When LaO6Y3 [Ia-3] is calculated with r2SCAN meta-GGA, the average linear CTE at 1000 K is 8.1 ppm/K and the average linear CTE at 1300 K is 8.2 ppm/K.
We ran r2SCAN meta-GGA on chalcopyrite CuBSe2 [I-42d] and found that its average linear CTE at 1000 K is 11.1 ppm/K.
We ran r2SCAN meta-GGA on barium tetragermanate-type BaO9Si4 [P321] and found that its average linear CTE at 1000 K is 6.6 ppm/K and its average linear CTE at 1300 K is 6.8 ppm/K.
When NaCl-type SbY is calculated with r2SCAN+rVV10, the average linear CTE at 1000 K is 9.9 ppm/K and the average linear CTE at 1300 K is 9.9 ppm/K.
When O2Si [C2221] is calculated with r2SCAN meta-GGA, the average linear CTE at 1300 K is 2.0 ppm/K.
When Td-Te2W is calculated with r2SCAN+rVV10, the average linear CTE at 1000 K is 6.3 ppm/K and the average linear CTE at 1300 K is 6.0 ppm/K.
We ran r2SCAN meta-GGA on Mg2Si [Pnma] and found that its average linear CTE at 100 K is 11.0 ppm/K, its average linear CTE at 200 K is 16.8 ppm/K, its average linear CTE at room temperature is 18.5 ppm/K, its average linear CTE at 400 K is 19.2 ppm/K, its average linear CTE at 500 K is 19.5 ppm/K and its average linear CTE at 700 K is 19.8 ppm/K. Measurements on Mg2Si (Fm-3m) find a linear thermal expansion coefficient of 11.5 10⁻⁶/K (300 K).